{"formula": "Sr2CaAu", "sg": "Pnma, No. 62", "case": "(010) face, film thickness 10.3 Å", "xc": "r²SCAN", "work function Φ [eV]": 2.58}
{"formula": "TiNb4S8", "sg": "P63/mmc, No. 194", "case": "(0001) face, terminated by 4 S over 4 Nb", "xc": "r²SCAN", "work function Φ [eV]": 6.15}
{"formula": "CaPdCu", "sg": "Imma, No. 74", "case": "(013) face", "xc": "r²SCAN", "work function Φ [eV]": 3.22}
{"formula": "alpha-zirconium", "sg": "P63/mmc, No. 194", "case": "(11-23) face", "expt.": "Zr (P63/mmc): work function 4.05 eV (photoelectric measurement)", "xc": "r2SCAN+D4", "work function Φ [eV]": 3.29}